r2SCAN predicts that SrLa4Pt4 (I4/m) has a V/N of 30.8 Å3/atom. r2SCAN gives tin(IV) nitride (Sn3N4) (R-3m) a V/N of 13.1 Å3/atom. MACE-MPA-0 (machine-learned potential) gives CoNi3Al2 (P4mm) a V/N of 11.6 Å3/atom. GAM predicts that Hg2STe (P3m1) has a V/N of 33.7 Å3/atom. r2SCAN gives Ca2WN3 (P-1) a V/N of 15.3 Å3/atom. r2SCAN gives NaBa2TcH6 (Fm-3m) a V/N of 13.6 Å3/atom. PET-OMat-S (machine-learned potential) predicts that CoAl4Cu3 (P3m1) has a V/N of 13.4 Å3/atom. Experimentally, NbF5 (C2/m) at ambient pressure has a volume of 14.72 Å³/atom (diffraction). vdW-DF predicts that niobium pentafluoride (NbF5) (P4/n) (at 3 gigapascals) has a V/N of 13.1 Å3/atom. r2SCAN predicts that CoPdN (P4/mmm) has a V/N of 10.6 Å3/atom. r2SCAN gives W3ReC4 (Fmm2) a V/N of 10.3 Å3/atom. r2SCAN gives In4AlN5 (Cm) a V/N of 14.4 Å3/atom. In experiments on ZrPtGe (Pnma), the volume is 16.91 Å³/atom (295 K, diffraction). r2SCAN+rVV10 predicts that ZrPtGe (P63mc) has a V/N of 17.9 Å3/atom. r2SCAN+rVV10 gives Cs2EuH4 (I4/mmm) a V/N of 24.7 Å3/atom. Experiment gives Sc5Pb3 (P63/mcm) a volume of 23.90 Å³/atom (diffraction). r2SCAN predicts that Sc5Pb3 (P63/mcm) has a V/N of 24.2 Å3/atom. r2SCAN gives Na2Cu2TiSe4 (C2/m) a V/N of 19.9 Å3/atom. r2SCAN+rVV10 gives a substitutionally disordered alloy of HgxZn1−xTe (x = 0.886) (F-43m) a V/N of 33.9 Å3/atom.